First-principles data

We ran DFT-r2SCAN on Sc$_4$GeSeS$_2$ (P2/m) and found that its E_above_hull is 19 meV per atom, its atomisation energy per atom is 5.33 eV atom⁻¹, its D(E$_F$) is 0.36 per eV per atom, its bare electronic specific heat coefficient γ is 6.80 mJ/(mol K²) and its mass density is 4.27 g/cm3.
When Ni$_2$Mg$_5$Y$_4$ (P2/m) is calculated with DFT-r2SCAN, the E_above_hull is 44 meV per atom, the atomisation energy per atom is 3.29 eV atom⁻¹, the D(E$_F$) is 0.70 per eV per atom, the bare electronic specific heat coefficient γ is 18.0 mJ/(mol K²) and the mass density is 3.67 g/cm3.
When MoNbTa$_2$Te$_8$ (Imm2) is calculated with r2SCAN+rVV10, the E_above_hull is 24 meV per atom, the atomisation energy per atom is 4.53 eV atom⁻¹, the D(E$_F$) is 0.21 per eV per atom, the bare electronic specific heat coefficient γ is 6.0 mJ/(mol K²), the mass density is 8.04 g/cm3 and the ΔE$_f$ with SOC is -0.400 eV atom⁻¹.
We ran DFT-r2SCAN on MnPd3Au2 (Cmmm) and found that its E_above_hull is 0.0 meV per atom, its atomisation energy per atom is 4.04 eV atom⁻¹, its D(E$_F$) is 0.33 per eV per atom, its bare electronic specific heat coefficient γ is 4.68 mJ/(mol K²), its mass density is 13.5 g/cm3 and its ΔE$_f$ with SOC is -0.320 eV atom⁻¹.
When PtLaGe (P$\bar{6}$m2) is calculated with DFT-r2SCAN, the E_above_hull is 27 meV per atom, the atomisation energy per atom is 5.68 eV atom⁻¹, the D(E$_F$) is 0.69 per eV per atom, the bare electronic specific heat coefficient γ is 4.89 mJ/(mol K²), the mass density is 9.80 g/cm3 and the ΔE$_f$ with SOC is -1.168 eV atom⁻¹. Experiment gives PtLaGe (I41md) a Sommerfeld coefficient of 7.11 mJ/(mol K²) (from 3.2 to 7.7 K, by heat capacity, on a polycrystal).
We ran DFT-r2SCAN on Zr6NbAu5 (Cmmm) and found that its E_above_hull is 80 meV per atom, its atomisation energy per atom is 5.24 eV atom⁻¹, its D(E$_F$) is 0.93 per eV per atom, its bare electronic specific heat coefficient γ is 26.4 mJ/(mol K²), its mass density is 11.29 g/cm3 and its ΔE$_f$ with SOC is -0.468 eV atom⁻¹.
When SnLa$_2$Se$_5$ (Pbam) is calculated with r2SCAN+rVV10, the E_above_hull is 0.0 meV per atom, the atomisation energy per atom is 4.85 eV atom⁻¹, the D(E$_F$) is 0.05 per eV per atom, the bare electronic specific heat coefficient γ is 0.88 mJ/(mol K²), the mass density is 6.44 g/cm3 and the ΔE$_f$ with SOC is -1.665 eV atom⁻¹. Experimentally, SnLa2Se5 (tetragonal) has a density of 6.23 g/cm³.
When CrMn2B6 (Immm) is calculated with DFT-r2SCAN, the E_above_hull is 131 meV per atom, the atomisation energy per atom is 5.46 eV atom⁻¹, the D(E$_F$) is 0.11 per eV per atom, the bare electronic specific heat coefficient γ is 2.25 mJ/(mol K²) and the mass density is 5.70 g/cm3.
When Bi$_2$Zn$_2$Ca (P$\bar{3}$m1) is calculated with r2SCAN+rVV10, the E_above_hull is 59 meV per atom, the atomisation energy per atom is 2.49 eV atom⁻¹, the D(E$_F$) is 0.04 per eV per atom, the bare electronic specific heat coefficient γ is 0.45 mJ/(mol K²), the mass density is 7.27 g/cm3 and the ΔE$_f$ with SOC is -0.332 eV atom⁻¹.
We ran r2SCAN+rVV10 on Ta$_2$TeSe$_8$ (I422) and found that its E_above_hull is 16 meV per atom, its atomisation energy per atom is 4.25 eV atom⁻¹, its D(E$_F$) is 0.08 per eV per atom, its bare electronic specific heat coefficient γ is 2.2 mJ/(mol K²), its mass density is 6.47 g/cm3 and its ΔE$_f$ with SOC is -0.537 eV atom⁻¹.
When Co$_4$Y$_3$Ge$_4$ (Immm) is calculated with DFT-r2SCAN, the E_above_hull is 65 meV per atom, the atomisation energy per atom is 4.80 eV atom⁻¹, the D(E$_F$) is 0.61 per eV per atom, the bare electronic specific heat coefficient γ is 15.8 mJ/(mol K²) and the mass density is 6.97 g/cm3.
We ran DFT-r2SCAN on In$_8$Ni$_6$Mg (R$\bar{3}$) and found that its E_above_hull is 0.0 meV per atom, its atomisation energy per atom is 3.48 eV atom⁻¹, its D(E$_F$) is 0.33 per eV per atom, its bare electronic specific heat coefficient γ is 11.7 mJ/(mol K²) and its mass density is 8.22 g/cm3.
We ran r2SCAN+rVV10 on Ra3Mn2S6 (I4/mmm) and found that its E_above_hull is 40 meV per atom, its atomisation energy per atom is 4.46 eV atom⁻¹, its D(E$_F$) is 0.33 per eV per atom, its bare electronic specific heat coefficient γ is 8.7 mJ/(mol K²), its mass density is 5.57 g/cm3 and its ΔE$_f$ with SOC is -1.700 eV atom⁻¹.
We ran DFT-r2SCAN on Y4Pd2O (P21/m) and found that its E_above_hull is 55 meV per atom, its atomisation energy per atom is 5.33 eV atom⁻¹, its D(E$_F$) is 0.76 per eV per atom, its bare electronic specific heat coefficient γ is 12.60 mJ/(mol K²) and its mass density is 5.87 g/cm3.
We ran DFT-r2SCAN on CuPd$_5$Mn$_2$ (I4/mmm) and found that its E_above_hull is 21 meV per atom, its atomisation energy per atom is 4.21 eV atom⁻¹, its D(E$_F$) is 0.53 per eV per atom, its bare electronic specific heat coefficient γ is 9.92 mJ/(mol K²) and its mass density is 10.15 g/cm3.
When AgSb (P-1) is calculated with DFT-r2SCAN, the E_above_hull is 121 meV per atom, the atomisation energy per atom is 2.59 eV atom⁻¹, the D(E$_F$) is 0.33 per eV per atom, the bare electronic specific heat coefficient γ is 1.56 mJ/(mol K²), the mass density is 7.92 g/cm3 and the ΔE$_f$ with SOC is 0.123 eV atom⁻¹.
When Cd$_2$Sr$_5$Sb$_5$F (Cmcm) is calculated with r2SCAN+rVV10, the E_above_hull is 0.0 meV per atom, the atomisation energy per atom is 3.50 eV atom⁻¹, the D(E$_F$) is 0.06 per eV per atom, the bare electronic specific heat coefficient γ is 1.9 mJ/(mol K²), the mass density is 5.51 g/cm3 and the ΔE$_f$ with SOC is -1.404 eV atom⁻¹.
When ZnPd$_3$Ni$_2$ (Cmmm) is calculated with DFT-r2SCAN, the E_above_hull is 76 meV per atom, the atomisation energy per atom is 4.02 eV atom⁻¹, the D(E$_F$) is 0.53 per eV per atom, the bare electronic specific heat coefficient γ is 7.50 mJ/(mol K²) and the mass density is 10.43 g/cm3.
We ran DFT-r2SCAN on In3O3N (Ima2) and found that its E_above_hull is 63 meV per atom, its atomisation energy per atom is 4.22 eV atom⁻¹, its D(E$_F$) is 0.012 per eV per atom, its bare electronic specific heat coefficient γ is 0.21 mJ/(mol K²) and its mass density is 7.02 g/cm3.
We ran DFT-r2SCAN on ZnCu$_2$La$_2$ (Cmmm) and found that its E_above_hull is 21 meV per atom, its atomisation energy per atom is 3.65 eV atom⁻¹, its D(E$_F$) is 0.75 per eV per atom, its bare electronic specific heat coefficient γ is 8.90 mJ/(mol K²) and its mass density is 6.84 g/cm3.
When HfTi4N4 (I4/m) is calculated with DFT-r2SCAN, the E_above_hull is 47 meV per atom, the atomisation energy per atom is 6.68 eV atom⁻¹, the D(E$_F$) is 0.48 per eV per atom, the bare electronic specific heat coefficient γ is 10.17 mJ/(mol K²), the mass density is 7.18 g/cm3 and the ΔE$_f$ with SOC is -1.765 eV atom⁻¹.
We ran DFT-r2SCAN on RuLi$_5$O$_6$ (C2/m) and found that its E_above_hull is 11 meV per atom, its atomisation energy per atom is 4.32 eV atom⁻¹, its D(E$_F$) is 0.31 per eV per atom, its bare electronic specific heat coefficient γ is 8.8 mJ/(mol K²) and its mass density is 3.83 g/cm3.
We ran DFT-r2SCAN on Co$_2$GdB$_2$ (I4/mmm) and found that its E_above_hull is 0.0 meV per atom, its atomisation energy per atom is 5.66 eV atom⁻¹, its D(E$_F$) is 0.33 per eV per atom, its bare electronic specific heat coefficient γ is 3.95 mJ/(mol K²) and its mass density is 8.21 g/cm3.
We ran r2SCAN+rVV10 on ZnCuRh$_2$Sr$_4$ (P$\bar{6}$m2) and found that its E_above_hull is 3 meV per atom, its atomisation energy per atom is 3.41 eV atom⁻¹, its D(E$_F$) is 0.68 per eV per atom, its bare electronic specific heat coefficient γ is 12.88 mJ/(mol K²) and its mass density is 4.54 g/cm3.